First-principles data

[DFT-HSE06] WF3 [Pm-3m]: V/N = 17.2 Å^3/atom
[DFT-r2SCAN] HfPtGe [Pnma, No. 62]: plasmonic figure of merit −ε′/ε″ at 633 nm = 0.00, optical reflectivity at a wavelength of 633 nm = 53 %, visible light transmittance of a film 10 nm thick = 21 %, polarization contrast in reflectance at 633 nm = 8 points
[DFT-r2SCAN] Rh3CdInPb [P3m1]: calculated density = 12.13 g/cm³, energy above the lowest-energy combination of other phases = 61 meV/atom, atomization energy per atom = 4.01 eV/atom, N(EF) = 0.73 per eV per atom
[DFT (LDA)] δ-TiCu [P4/mmm]: near-Fermi-level density of states (DOS, window half-width ≈ 0.2 eV) = 1.132 states/eV per atom, average Fermi velocity = 4.008 10⁵ m/s
[DFT (LDA)] ZrWC2 [P-6m2, No. 187]: near-Fermi-level density of states (DOS, window half-width ≈ 0.2 eV) = 0.178 states/eV per atom, average Fermi velocity = 5.090 10⁵ m/s
[r²SCAN+rVV10, from the optical spectrum] YBC [Cmcm, No. 63]: Drude plasma frequency = 3.73 eV
[PBEsol with the coupling to phonons] BaSr2 [Immm, No. 71]: Sommerfeld coefficient = 5.53 mJ/(mol K²)
[DFT-PBEsol] Nb3Ni [Pm-3m, No. 221]: V/N = 15.9 Å^3/atom
[DFT-HSE06] BiGeAsO6 [P312, No. 149]: calculated bandgap = 4.02 eV
[r²SCAN+D4] CSCl6 [P-1, No. 2]: calculated direct band gap = 2.50 eV
[PET-MAD-S 1.6 (machine-learned potential)] CaF2 [Fm-3m, No. 225]: orientation-averaged phonon thermal conductivity at 300 K = 8.770 W/mK, isotopically pure lattice thermal conductivity κ_pure at 300 K, averaged over x, y and z = 8.810 W/mK; vs experimental value: thermal conductivity = 9.7 W/(m K) (295 K, two-strip method)
[AM05] ferroelectric LiNbO3 (remark: doubtful): conduction-band effective mass = 1.28 m_e
[GW (G0W0@PBEsol)] cubic KCaF3: calculated bandgap = 10.02 eV; vs experimental value: KCaF3 (Pnma): band gap = 10.86 eV
[DFT-PBEsol] Cd3S2Se [P3m1, No. 156]: lowest Γ-point phonon frequency excluding acoustic modes (imaginary reported as negative) = 24.47 cm^-1
[DFT-r2SCAN] Ti2NiB2 [Cmmm, No. 65] (remark: the magnetic order is undecided): magnetization M = 0.00 μ_B/atom
[TPSS] AgMo3 [Pm-3m]: lowest Γ-point phonon frequency excluding acoustic modes (imaginary reported as negative) = 165.4 cm^-1
[DFT-r2SCAN] MgFeB4 [Cmmm, No. 65]: V/N = 8.5 Å^3/atom
[a symmetry test for piezoelectricity] Rb2W4O13 [Pbcm, No. 57]: maximum energy harvesting figure of merit e31,f²/ε = 0.0 GPa, dh = 0.0 pC/N, max. piezoelectric shear coefficient d_shear = 0.0 pC/N, highest piezoelectric coupling k² for thickness-shear vibration = 0.0 %
[r²SCAN+rVV10] KMnH3 [P6_3/mmc, No. 194]: magnetization M = 0.00 μ_B/atom
[DFT-PBE] Ba2TiNbO6 [P4/mmm, No. 123]: V/N = 13.6 Å^3/atom
[DFT-HSE06] CsYbBr3 [Pm-3m, No. 221]: calculated bandgap = 2.96 eV
[DFT-PBE] Y2CrTe4 [P2/m, No. 10]: calculated density = 5.68 g/cm³, atomization energy per atom = 4.10 eV/atom, N(EF) = 0.45 per eV per atom
[PBE+D3] zinc-blende GaSb [F-43m], -0.75% biaxial strain in the (110) plane: V/N = 29.0 Å^3/atom
[DFT-PBE] B19 MoPt: V/N = 15.4 Å^3/atom